{"compound": "cubic IrCoZrMg", "space_group": "F-43m", "method": "DFT-r2SCAN", "volume per atom [Å³/atom]": 15.8}
{"compound": "Ta2WMn", "space_group": "P4/mmm", "method": "DFT-PBEsol", "volume per atom [Å³/atom]": 15.3}
{"compound": "monoclinic Zn2CdTe3", "space_group": "Cc", "system": "+1.5% (001) biaxial strain", "method": "DFT-r2SCAN", "volume per atom [Å³/atom]": 31.3}
{"compound": "LiBrCl4", "space_group": "P-1", "method": "r2SCAN+rVV10", "volume per atom [Å³/atom]": 24.8}
{"compound": "zinc-blende beryllium oxide", "method": "AFQMC", "volume per atom [Å³/atom]": 6.9, "observed": "BeO (P63mc): volume 6.90 Å³/atom (diffraction)"}
{"compound": "orthorhombic BiAgSbS4", "space_group": "Imma", "method": "r2SCAN+rVV10", "volume per atom [Å³/atom]": 24.6}
{"compound": "orthorhombic nickel digermanide", "space_group": "Pnnm", "method": "SG4", "volume per atom [Å³/atom]": 15.0}
{"compound": "scheelite-type SrMoO4", "space_group": "I41/a", "method": "HSEsol", "volume per atom [Å³/atom]": 14.2, "observed": "volume 14.59 Å³/atom (diffraction)"}
{"compound": "monoclinic Ga2Ag2TeS3", "space_group": "C2", "method": "DFT-r2SCAN", "volume per atom [Å³/atom]": 23.6}
{"compound": "orthorhombic Ca2SrSSe2", "space_group": "Immm", "method": "DFT-PBEsol", "volume per atom [Å³/atom]": 25.7}
{"compound": "trigonal Al2Ca2Te5", "space_group": "P-3m1", "system": "-1.6% (0001) biaxial strain", "method": "r2SCAN+D3(BJ)", "volume per atom [Å³/atom]": 31.9}
{"compound": "rhombohedral PtLaSi2", "space_group": "R-3m", "method": "DFT-PBEsol", "volume per atom [Å³/atom]": 19.3}
{"compound": "RhPt5Cu2", "space_group": "Pbam", "method": "DFT-r2SCAN", "volume per atom [Å³/atom]": 14.2}
{"compound": "rhombohedral In2ScYN4", "space_group": "R-3m", "system": "uniaxial [0001] strain of +0.8%", "method": "MACE-MPA-0 (machine-learned potential)", "volume per atom [Å³/atom]": 13.1}
{"compound": "monoclinic Zn2Rb2Se2S", "space_group": "C2/m", "method": "r2SCAN+rVV10", "volume per atom [Å³/atom]": 26.9}
{"compound": "orthorhombic phosphonitrilic chloride", "space_group": "Cmc21", "method": "HSE06+D3", "volume per atom [Å³/atom]": 24.2, "observed": "PNCl2 (Pnma): volume 23.65 Å³/atom (diffraction)"}
{"compound": "BaSn2Cl6", "space_group": "P21/c", "method": "HSE06+D3", "volume per atom [Å³/atom]": 27.2}
{"compound": "tetragonal SnPd5As", "space_group": "P4/mmm", "method": "PET-MAD-S 1.6 (machine-learned potential)", "volume per atom [Å³/atom]": 16.3}
{"compound": "tetragonal InCuHf2", "space_group": "P4/mmm", "method": "DFT-r2SCAN", "volume per atom [Å³/atom]": 18.9}
{"compound": "La4GaTe3", "space_group": "P2/c", "method": "r2SCAN+rVV10", "volume per atom [Å³/atom]": 33.4}
{"compound": "triclinic C4H8N2O2Se", "space_group": "P-1", "method": "rVV10", "volume per atom [Å³/atom]": 9.6}
{"compound": "Rb2FeCrF6", "space_group": "I4/mmm", "method": "r2SCAN+U", "volume per atom [Å³/atom]": 15.1}
{"compound": "orthorhombic Ga3Sr4Ge", "space_group": "Pmm2", "method": "DFT-r2SCAN", "volume per atom [Å³/atom]": 30.6}
{"compound": "orthorhombic Zn4PtIrLa2", "space_group": "Amm2", "method": "DFT-r2SCAN", "volume per atom [Å³/atom]": 20.0}
{"compound": "cubic hafnium silicate", "space_group": "F-43m", "system": "uniaxial [110] strain of +1.2%", "method": "SCAN+rVV10", "volume per atom [Å³/atom]": 22.6, "observed": "unstrained HfSiO4 (I41/amd): volume 10.73 Å³/atom (diffraction)"}
{"compound": "cubic BiAgPt", "space_group": "F-43m", "method": "DFT-r2SCAN", "volume per atom [Å³/atom]": 22.6}
{"compound": "orthorhombic Sc3As2S", "space_group": "Immm", "system": "-1% (100) biaxial strain", "method": "DFT-HSE06", "volume per atom [Å³/atom]": 19.2}
{"compound": "Sr5Al6", "space_group": "P-6m2", "method": "DFT-r2SCAN", "volume per atom [Å³/atom]": 28.9}
{"compound": "rhombohedral Sn3Bi2Te6", "space_group": "R3m", "method": "r2SCAN+rVV10", "volume per atom [Å³/atom]": 33.6}
{"compound": "monoclinic KRbGe2Br6", "space_group": "C2/c", "method": "r2SCAN+rVV10", "volume per atom [Å³/atom]": 37.8}
{"compound": "Pb3ZrTi2O9", "space_group": "P4mm", "method": "mBEEF", "volume per atom [Å³/atom]": 14.4}
{"compound": "trigonal Ga2Co4Nb3", "space_group": "P-3m1", "method": "DFT-r2SCAN", "volume per atom [Å³/atom]": 13.7}